First-principles data

K3NaAg4(NO3)4F4 in Pm by r2SCAN → net magnetization 0.00 Bohr magnetons per atom
Fe₂AlB₂ MAB phase by HSE06 → net magnetization 0.62 Bohr magnetons per atom; vs observed: net moment = 0.48 μB/atom (at 2 K, by magnetometry, on a single crystal)
Ti₄CoAu₃ in P4/mmm, tetragonal by PBEsol (remark: doubtful) → net magnetization 0.08 Bohr magnetons per atom
Rb₂EuCdBi₂ in P-4m2, tetragonal by r2SCAN+rVV10 → net magnetization 0.00 Bohr magnetons per atom